DFT results

With rVV10, we obtain for 1T-CrTe₂ a magnetic moment of 0.8 μB/atom. In experiments on CrTe2 (P-3m1), the saturation moment per atom is 0.7 μB (magnetisation).

Calculations on monoclinic Ca₃Ga (P2₁/m, monoclinic) with r2SCAN yield a shear modulus of 11.8 GPa, a Young's modulus of 30.2 GPa, a Poisson ratio of 0.28, a density of 2.26 g/cm³, a hydrostatic bulk modulus of 23.0 GPa and a universal anisotropy index of 1.3.

Calculations on Y6P3Se2S (C2/m) with r2SCAN yield a field gradient Vzz (Se) of -0.51 ×10²¹ V/m², a field gradient's asymmetry (Se) of 0.96, a field gradient Vzz (S) of 0.31 ×10²¹ V/m², a field gradient's asymmetry (S) of 0.16, a quadrupole coupling size (S) of 0.526 MHz and a highest NQR line (S) of 0.264 MHz.

With r²SCAN+rVV10, we obtain for amorphous 77.3SiO₂·22.7Y₂O₃ (remark: a learned potential made the glass) a harmonic heat capacity (500 K) of 0.727 J/(g K) and a harmonic heat capacity (600 K) of 0.765 J/(g K).